Crystal & Symmetry & System & Method & Remark & Formation energy [eV atom⁻¹] & experiment \\
\hline
potassium metaantimonate (KSbO3) & R-3 & - & DFT-r2SCAN & - & -1.8 & - \\
Ga6AsBi5 & C222 & - & r2SCAN-L & doubtful: it includes the strain energy of another functional's geometry & -0.1 & - \\
MgTi3O4 & Fm-3m & - & r2SCAN+U & - & -2.6 & - \\
Re2Sn2S3Te5 & P3m1 & - & PET-OMat-S (machine-learned potential) & doubtful: it includes the strain energy of another functional's geometry & 0.0 & - \\
GaY & Cmcm & - & r2SCAN0 & - & -0.8 & formation enthalpy = -140 kJ/mol (powder, high-temperature direct synthesis calorimetry) \\
CrScSr2AsO3 & P4/nmm & - & DFT-r2SCAN & - & -2.6 & - \\
GdTeCl & P4/nmm & - & DFT-HSE06 & - & -2.0 & - \\
Co2Ge2Si & P-3m1 & - & DFT-PBEsol & - & -0.3 & - \\
calcium carbonate (CaCO3) & Pnma & - & DFT-r2SCAN & - & -2.4 & formation enthalpy = -1207 kJ/mol, or -2.502 eV/atom (orthorhombic) \\
Nb2MoZn & P4/mmm & - & DFT-PBEsol & - & -0.1 & - \\
CuSiO & P2221 & - & DFT-r2SCAN & - & -1.0 & - \\
Al4GeSi3O14 & P2 & non-spin-polarized & DFT-r2SCAN & - & -3.0 & - \\
TiCo3 & I4/mmm & - & DFT-PBEsol & - & -0.3 & - \\
bismuth monotelluride (BiTe) & Fm-3m & - & DFT-HSE06 & - & 0.0 & BiTe (P-3m1): formation enthalpy = -34 kJ/mol, or -0.1762 eV/atom (298 K, EMF of concentration cells) \\
Th3SrCN3 & R3m & - & DFT-HSE06 & - & -1.2 & - \\
EuFr2H4 & I4/mmm & - & r2SCAN+rVV10 & - & -0.4 & - \\
TaZr2SiC4 & P3m1 & - & DFT-HSE06 & - & -0.1 & - \\
Al3IrMg2 & R-3m & - & DFT-r2SCAN & - & -0.4 & - \\
Ti2NbTaCo4Si4 & Pmm2 & - & DFT-r2SCAN & doubtful: it includes the strain energy of another functional's geometry & -0.3 & - \\
TiP2O6F2 & P-3 & - & vdW-DF-C09 & doubtful: it includes the strain energy of another functional's geometry & -2.6 & - \\
Al2PtIrLa & P4/nmm & - & DFT-r2SCAN & - & -1.1 & - \\
TiCo5 & F-43m & - & DFT-PBEsol & doubtful & -0.1 & - \\
InBaAs & Pnma & - & r2SCAN+rVV10 & - & -1.0 & - \\
CdSrAsF & P4/nmm & - & DFT-r2SCAN & - & -2.1 & - \\